Calculated properties

cubic Laves phase LaAl2 in Fd-3m; r2SCAN meta-GGA; theoretical energy band gap: 0.00 eV [experiment: band gap 0 eV (a metal, no gap)]
SrYSi2 in Amm2; r2SCAN meta-GGA; theoretical energy band gap: 0.00 eV
CsP4O6Cl in P6/mmm; HSE06 hybrid DFT; theoretical energy band gap: 4.56 eV
3C-SiC, uniaxial strain ε = -2.4% along [110]; GW (G₀W₀@PBE); theoretical energy band gap: 1.96 eV [experiment: unstrained SiC (3C, F-43m): band gap 2.2 eV (298 K)]